DFT results

tantalum ruthenium silicide TaRu5Si4 in No. 123 by PET-MAD-S 1.6 (machine-learned potential) -> lowest optical phonon at the zone centre (negative if imaginary) 55.28 cm⁻¹
SrGaB2O6 in No. 148, +0.5% equibiaxial strain in (0001) by PBEsol -> lowest optical phonon at the zone centre (negative if imaginary) 122.9 cm⁻¹
ScTlGeBr6 in No. 149 by PET-MAD-S 1.6 (machine-learned potential) -> lowest optical phonon at the zone centre (negative if imaginary) 20.95 cm⁻¹
cadmium mercury zinc telluride CdHgZn2Te4 in No. 160 by r2SCAN -> lowest optical phonon at the zone centre (negative if imaginary) 21.04 cm⁻¹
BaZnGa intermetallic in No. 194 by PBEsol -> lowest optical phonon at the zone centre (negative if imaginary) 53.62 cm⁻¹
Li6AsBi in P-6m2 by PBEsol -> lowest optical phonon at the zone centre (negative if imaginary) 62.06 cm⁻¹
α-AgGaO2 in R-3m, -1% uniaxial strain along [0001] by PBEsol -> lowest optical phonon at the zone centre (negative if imaginary) 83.81 cm⁻¹, mean lattice thermal conductivity at 300 K 24.91 W/(m K), lattice thermal conductivity across the c axis at 300 K 20.75 W/(m K), lattice thermal conductivity along the c axis at 300 K 33.21 W/(m K), mean lattice thermal conductivity at 300 K with a single isotope of each element 25.26 W/(m K)
HgZnSeTe in I212121, at 8 GPa by Stillinger-Weber (force field) -> lowest optical phonon at the zone centre (negative if imaginary) 66.48 cm⁻¹
Ba2MgS2Br2 in No. 139, +1% equibiaxial strain in (100) by PBEsol -> lowest optical phonon at the zone centre (negative if imaginary) 44.76 cm⁻¹, mean electronic relative permittivity 4.418, long-wavelength refractive index (mean over directions) 2.102
H in No. 205, under an applied pressure of 3 GPa by rVV10 (remark: doubtful: two programs disagree under rVV10) -> lowest optical phonon at the zone centre (negative if imaginary) 130.3 cm⁻¹
1T-SnS2, -3% equibiaxial strain in (0001) by r2SCAN+D3(BJ) -> lowest optical phonon at the zone centre (negative if imaginary) 212.3 cm⁻¹, mean lattice thermal conductivity at 300 K 16.06 W/(m K), lattice thermal conductivity across the c axis at 300 K 22.99 W/(m K), lattice thermal conductivity along the c axis at 300 K 2.208 W/(m K), mean lattice thermal conductivity at 300 K with a single isotope of each element 16.65 W/(m K); vs experimental value: SnS2 (P-3m1): thermal conductivity = 3.45 W/(m K) (nanostructure, 16 nm, in the basal plane, 295 K, microfabricated thermoelectric measurement platform)
barium silver gold arsenide Ba2AgAuAs2 in No. 187 by HSE06 -> lowest optical phonon at the zone centre (negative if imaginary) 54.87 cm⁻¹
CdO in Fm-3m, -1.6% biaxial strain in the (001) plane by HISS -> lowest optical phonon at the zone centre (negative if imaginary) 200.6 cm⁻¹
Cu2SiS3 in No. 36, -3% equibiaxial strain in (001) by HSE06 -> lowest optical phonon at the zone centre (negative if imaginary) 69.88 cm⁻¹
CuH4WNS4 in I-4 by rVV10 -> lowest optical phonon at the zone centre (negative if imaginary) -191.6 cm⁻¹
Rh4NiCu in P3m1 by PET-OMat-S (machine-learned potential) -> lowest optical phonon at the zone centre (negative if imaginary) 58.32 cm⁻¹
W3Mo3Al2 in R32 by HSE06 -> lowest optical phonon at the zone centre (negative if imaginary) 133.5 cm⁻¹
NbRuPtAl intermetallic in No. 119 by r2SCAN -> lowest optical phonon at the zone centre (negative if imaginary) 126.0 cm⁻¹
CoNi3 intermetallic in No. 166 by r2SCAN -> lowest optical phonon at the zone centre (negative if imaginary) 106.1 cm⁻¹
hafnium tantalum carbide Hf2Ta2C3 in No. 139 by SevenNet-0 (machine-learned potential) -> lowest optical phonon at the zone centre (negative if imaginary) 67.66 cm⁻¹
zirconium tin oxide ZrSnO4 in No. 14 by r2SCAN -> lowest optical phonon at the zone centre (negative if imaginary) 97.47 cm⁻¹
Ti3RhPt2 in P4/mmm by PET-OMat-S (machine-learned potential) -> lowest optical phonon at the zone centre (negative if imaginary) 59.64 cm⁻¹
Hf2Ti3Mn in R-3m by r2SCAN -> lowest optical phonon at the zone centre (negative if imaginary) 103.1 cm⁻¹
Mo7Ag intermetallic in No. 123 by PBEsol -> lowest optical phonon at the zone centre (negative if imaginary) 97.90 cm⁻¹
SbSBr in No. 156 by r2SCAN+D3(BJ) -> lowest optical phonon at the zone centre (negative if imaginary) 71.14 cm⁻¹
Li2SiSe3 in No. 9 by PET-OMat-S+D3(BJ) (machine-learned potential) -> lowest optical phonon at the zone centre (negative if imaginary) 53.90 cm⁻¹
PtAg intermetallic in No. 187 by PBEsol -> lowest optical phonon at the zone centre (negative if imaginary) 63.91 cm⁻¹, resistivity from phonons at 300 K (in the basal plane) 4.171 μΩ cm, resistivity from phonons at 300 K (along c) 4.631 μΩ cm, electron-phonon coupling constant λ 0.208, electrons' mean free path at 300 K 22.52 nm
Mg2Hg2SSe3 in No. 156 by HSE06 -> lowest optical phonon at the zone centre (negative if imaginary) 22.46 cm⁻¹
iridium aluminum germanide Ir5Al4Ge in No. 123, uniaxial strain ∥ [110]: +2% by MACE-MPA-0 (machine-learned potential) -> lowest optical phonon at the zone centre (negative if imaginary) 34.23 cm⁻¹
NaAuZn2Sn intermetallic in No. 107 by r2SCAN -> lowest optical phonon at the zone centre (negative if imaginary) 64.54 cm⁻¹
Cs2SeI4 in No. 139, +1.5% equibiaxial strain in (001) by PBEsol -> lowest optical phonon at the zone centre (negative if imaginary) 15.23 cm⁻¹, mean electronic relative permittivity 3.906, long-wavelength refractive index (mean over directions) 1.976
cesium lead iodide Cs2PbI4 in No. 12 by HSE06 -> lowest optical phonon at the zone centre (negative if imaginary) 28.49 cm⁻¹